First-principles data

1. As4Se2S3 (space group C2/c), [100] axis strained uniaxially by -2.4%: r2SCAN+D3(BJ) lattice constant a 9.749 angstrom, unit cell dimension b 11.16 angstrom, c-axis lattice parameter 8.795 angstrom, theoretical density 4.071 g/cc, mean nearest-neighbor separation 2.298 angstrom, shortest Se–neighbor distance in the first coordination shell 2.355 angstrom
2. Co3NiIn12 (space group Amm2): r2SCAN lattice constant a 7.134 angstrom, unit cell dimension b 9.637 angstrom, c-axis lattice parameter 9.614 angstrom, theoretical density 8.106 g/cc, mean nearest-neighbor separation 2.596 angstrom, shortest Co–neighbor distance in the first coordination shell 2.572 angstrom
3. Sr-åkermanite (Sr2MgSi2O7) (space group P-42_1m): PBE0 lattice constant a 8.018 angstrom, c-axis lattice parameter 5.172 angstrom; vs lab value: a = 8.01, c = 5.164 Å (powder X-ray diffraction)
4. Fr2PBr5 (space group I4mm): HSE06 lattice constant a 8.233 angstrom, c-axis lattice parameter 10.06 angstrom, theoretical density 4.271 g/cc, mean nearest-neighbor separation 2.818 angstrom, nearest-neighbor distance averaged over Br atoms 2.514 angstrom
5. intermetallic Ti2FeCo2 (space group Immm), [001] axis strained uniaxially by -1%: PBEsol lattice constant a 3.897 angstrom, unit cell dimension b 4.682 angstrom, c-axis lattice parameter 6.952 angstrom, theoretical density 7.055 g/cc, mean nearest-neighbor separation 2.310 angstrom, shortest Fe–neighbor distance in the first coordination shell 2.306 angstrom
6. intermetallic Ta3NbMn2 (space group P4/mmm): r2SCAN lattice constant a 3.097 angstrom, c-axis lattice parameter 9.678 angstrom, theoretical density 13.34 g/cc, mean nearest-neighbor separation 2.690 angstrom, shortest interatomic distance 2.657 angstrom
7. ZrPtSi2 (space group Cmcm): r2SCAN lattice constant a 3.761 angstrom, unit cell dimension b 17.84 angstrom, c-axis lattice parameter 3.916 angstrom, theoretical density 8.656 g/cc, mean nearest-neighbor separation 2.479 angstrom, Zr–neighbour distance averaged over the 10 closest atoms 2.944 angstrom
8. hafnium platinum selenide Hf3PtSe8 (space group C2/m): HSE06+D3 lattice constant a 14.20 angstrom, unit cell dimension b 3.728 angstrom, c-axis lattice parameter 12.56 angstrom, theoretical density 7.605 g/cc, mean nearest-neighbor separation 2.601 angstrom, β (conventional cell) 116.5 °